Simulation summary

Rb2Se3 (Cmc21) / r²SCAN+rVV10 / lattice vibrational entropy at 50 K: 50.5 J/(mol K) / lattice vibrational entropy at 100 K: 112.0 J/(mol K) / lattice vibrational entropy at 200 K: 189.0 J/(mol K) / lattice vibrational entropy at 298 K: 237.0 J/(mol K) / lattice vibrational entropy at 600 K: 323.0 J/(mol K) / lattice vibrational entropy at 1000 K: 386.5 J/(mol K)
CuFeS₂ (copper iron sulfide) (I4̄2d) / DFT (r2SCAN) / lattice vibrational entropy at 50 K: 13.2 J/(mol K) / lattice vibrational entropy at 100 K: 39.2 J/(mol K) / lattice vibrational entropy at 200 K: 85.2 J/(mol K) / lattice vibrational entropy at 298 K: 119.2 J/(mol K) / lattice vibrational entropy at 600 K: 185.2 J/(mol K) / lattice vibrational entropy at 1000 K: 235.2 J/(mol K) [measured: standard entropy 124.9 J/(mol K) (chalcopyrite, 298.15 K)]
Na₂ScOsO₆ (sodium scandium osmium oxide) (C2/m) / DFT (r2SCAN) / E_above_hull: 1 meV atom⁻¹ / cohesive energy: 5.20 eV per atom / N(E_F): 0.27 per eV per atom / unenhanced Sommerfeld coefficient γ: 6.3 mJ/(mol K²) / calculated density: 5.38 g cm⁻³ / formation energy E_f calculated with spin–orbit coupling (SOC): -2.072 eV per atom
intermetallic Hf₂Au (I4/mmm) / r²SCAN, harmonic, at constant volume / molar heat capacity at constant volume at 298 K (harmonic, r²SCAN): 73.2 J/(mol K)
AgInW₂O₈ (silver indium tungsten oxide) (P2/c) / DFT (r2SCAN) / constant-volume heat capacity at 50 K: 49 J/(mol K) / constant-volume heat capacity at 100 K: 108 J/(mol K) / constant-volume heat capacity at 200 K: 184 J/(mol K) / constant-volume heat capacity at 298 K: 226 J/(mol K) / constant-volume heat capacity at 600 K: 275 J/(mol K) / constant-volume heat capacity at 1000 K: 289 J/(mol K)
intermetallic PdPt₃ (Cmmm) / DFT (r2SCAN) / E_above_hull: 0.0 meV atom⁻¹ / cohesive energy: 5.32 eV per atom / N(E_F): 1.71 per eV per atom / unenhanced Sommerfeld coefficient γ: 16.12 mJ/(mol K²) / calculated density: 18.93 g cm⁻³ / formation energy E_f calculated with spin–orbit coupling (SOC): -0.033 eV per atom
TiCoGeSi (Pmn2₁), (1 0 0) facet, film 5.7 angstroms in thickness / PBEsol+DMFT / electronic heat capacity coefficient: 9.560 mJ/(mol K²)
CaCu5-type ThNi₅ / PBEsol+DMFT at 600 K with a fixed double counting / share of the density of states projected onto magnetic ions at the poorer gap edge in dynamical mean-field theory (0 if there is no gap or a wide band sets it): 0.00 % / electronic heat capacity coefficient by DMFT: 34.8 mJ/(mol K²) [measured: Sommerfeld coefficient 38.28 mJ/(mol K²) (Haucke compound, polycrystal, low-temperature calorimetry)]
intermetallic NiAu (P4/nmm), (0 0 1) facet, film 13.9 angstroms in thickness / PBEsol+DMFT / electronic heat capacity coefficient: 18.858 mJ/(mol K²)
intermetallic Sr₁₁Ca (P4/mmm) / DFT (r2SCAN) / E_above_hull: 9 meV atom⁻¹ / cohesive energy: 1.81 eV per atom / N(E_F): 0.66 per eV per atom / unenhanced Sommerfeld coefficient γ: 18.7 mJ/(mol K²) / calculated density: 2.49 g cm⁻³
intermetallic Sc₃Pt₅ (Cmmm) / DFT (r2SCAN) / E_above_hull: 30 meV atom⁻¹ / cohesive energy: 6.27 eV per atom / N(E_F): 0.45 per eV per atom / unenhanced Sommerfeld coefficient γ: 8.48 mJ/(mol K²) / calculated density: 13.8 g cm⁻³ / formation energy E_f calculated with spin–orbit coupling (SOC): -1.180 eV per atom
intermetallic Ba₂Zn₃Ga (Cm) / DFT (r2SCAN) / E_above_hull: 22 meV atom⁻¹ / cohesive energy: 2.19 eV per atom / N(E_F): 0.45 per eV per atom / unenhanced Sommerfeld coefficient γ: 6.36 mJ/(mol K²) / calculated density: 5.31 g cm⁻³
VS3 (P21/m) / r²SCAN+rVV10 / constant-volume heat capacity at 50 K: 14.0 J/(mol K) / constant-volume heat capacity at 100 K: 41.6 J/(mol K) / constant-volume heat capacity at 200 K: 73.2 J/(mol K) / constant-volume heat capacity at 298 K: 85.6 J/(mol K) / constant-volume heat capacity at 600 K: 95.6 J/(mol K) / constant-volume heat capacity at 1000 K: 98.4 J/(mol K)
spinel TiS₂ / DFT (r2SCAN) / E_above_hull: 17 meV atom⁻¹ / cohesive energy: 5.01 eV per atom / N(E_F): 0.03 per eV per atom / unenhanced Sommerfeld coefficient γ: 0.18 mJ/(mol K²) / calculated density: 3.15 g cm⁻³ [measured: TiS2 (P-3m1): cohesive energy 4.94 eV per atom (heats of formation), Sommerfeld coefficient 0.81 mJ/(mol K²) (metallic, degenerate sample, low-temperature heat capacity), density 3.22 g/cm³ (293 K)]
Ni7Zn (Fm-3m) / PBEsol+DMFT / electronic heat capacity coefficient: 106.32 mJ/(mol K²)
NiAlP (nickel aluminum phosphide), (110)-oriented slab, thickness t ≈ 12 Å (ordered-cell indices), In substitution at the outermost Al sites / PBEsol+DMFT / electronic heat capacity coefficient: 2.487 mJ/(mol K²)
Ti2CrIr2AgAl2 (P-4m2) / DFT (r2SCAN) / E_above_hull: 78 meV atom⁻¹ / cohesive energy: 5.29 eV per atom / N(E_F): 0.43 per eV per atom / unenhanced Sommerfeld coefficient γ: 8.16 mJ/(mol K²) / calculated density: 9.93 g cm⁻³ / formation energy E_f calculated with spin–orbit coupling (SOC): -0.640 eV per atom
NbTi₂Si₂C₅ (P3m1) / PBEsol+DMFT / electronic heat capacity coefficient: 10.64 mJ/(mol K²)
intermetallic VFe₆Sn (P4/mmm) / DFT (r2SCAN) / E_above_hull: 86 meV atom⁻¹ / cohesive energy: 4.48 eV per atom / N(E_F): 0.70 per eV per atom / unenhanced Sommerfeld coefficient γ: 13.28 mJ/(mol K²) / calculated density: 8.09 g cm⁻³ / formation energy E_f calculated with spin–orbit coupling (SOC): 0.013 eV per atom
Lu₂V₂O₇ (lutetium vanadium oxide) (P1) / r²SCAN+U / constant-volume heat capacity at 50 K: 37 J/(mol K) / constant-volume heat capacity at 100 K: 92 J/(mol K) / constant-volume heat capacity at 200 K: 169 J/(mol K) / constant-volume heat capacity at 298 K: 210 J/(mol K) / constant-volume heat capacity at 600 K: 254 J/(mol K) / constant-volume heat capacity at 1000 K: 266 J/(mol K)
amorphous Si92Al8 oxide / r²SCAN+rVV10 (remark: a learned potential made the glass; the cells have voids) / vibrational entropy (300 K): 1.68 k_B per atom / zero-point energy per atom: 104 meV atom⁻¹
YRh3B2 (P6/mmm) / DFT (r2SCAN) / E_above_hull: 2 meV atom⁻¹ / cohesive energy: 6.24 eV per atom / N(E_F): 0.36 per eV per atom / unenhanced Sommerfeld coefficient γ: 5.04 mJ/(mol K²) / calculated density: 8.87 g cm⁻³
amorphous Ti84Si9Nb7 oxide / r²SCAN+rVV10 (remark: a learned potential made the glass) / vibrational entropy (300 K): 2.01 k_B per atom / zero-point energy per atom: 77.3 meV atom⁻¹
YNiO₃ (yttrium nickel oxide) (P6₃cm) / r²SCAN+U / E_above_hull: 126 meV atom⁻¹ / N(E_F): 0.04 per eV per atom / unenhanced Sommerfeld coefficient γ: 0.50 mJ/(mol K²) / calculated density: 5.35 g cm⁻³
intermetallic SrPd (Cmcm) / r²SCAN, harmonic, at constant volume / molar heat capacity at constant volume at 298 K (harmonic, r²SCAN): 49.0 J/(mol K)
CuAu-ordered CuInS2 (P-4m2) / DFT (r2SCAN) / direction-averaged CLTE at 300 K: 8.197 10⁻⁶/K / macroscopic Grüneisen parameter at 300 K: 1.022 / heat capacity C_p at 300 K: 92.28 J/(mol K) / 298.15 K entropy: 133.16 J/(mol K)
intermetallic Cu₄Zn₄Ga (I4/mmm) / DFT (r2SCAN) / E_above_hull: 72 meV atom⁻¹ / cohesive energy: 2.75 eV per atom / N(E_F): 0.23 per eV per atom / unenhanced Sommerfeld coefficient γ: 4.77 mJ/(mol K²) / calculated density: 8.43 g cm⁻³
BaPbCoGe₂ (barium lead cobalt germanide) (I4mm) / PBEsol+DMFT / electronic heat capacity coefficient: 9.515 mJ/(mol K²)
glassy nickel-tantalum-boron (50 at.% Ni, 30 at.% Ta and 20 at.% B) / DFT (r2SCAN) (remark: a learned potential made the glass) / N(E_F): 0.61 per eV per atom / bare electronic specific heat coefficient: 1.7 ×10⁻⁴ k_B/K per atom
CePdGe (cerium palladium germanide) (Pnma) / DFT (r2SCAN) / E_above_hull: 0.0 meV atom⁻¹ / cohesive energy: 4.97 eV per atom / N(E_F): 0.72 per eV per atom / unenhanced Sommerfeld coefficient γ: 5.10 mJ/(mol K²) / calculated density: 8.39 g cm⁻³
chalcopyrite AgAlS₂, temperature: 300 / PET-MAD, anharmonic (SCPH), at 300 K, on a structure that the potential relaxed and DFT didn't / volume at 300 K from SCPH with a machine-learned potential: 21.45 Å3/atom / S_vib (300 K, SCPH, MLIP): 124.8 J/(mol K) [measured: volume 20.80 Å³/atom (diffraction)]
Mn₇ZnN₂ (manganese zinc nitride) (P4/mmm) / DFT (r2SCAN) / E_above_hull: 0.0 meV atom⁻¹ / cohesive energy: 3.72 eV per atom / N(E_F): 0.24 per eV per atom / unenhanced Sommerfeld coefficient γ: 5.7 mJ/(mol K²) / calculated density: 6.54 g cm⁻³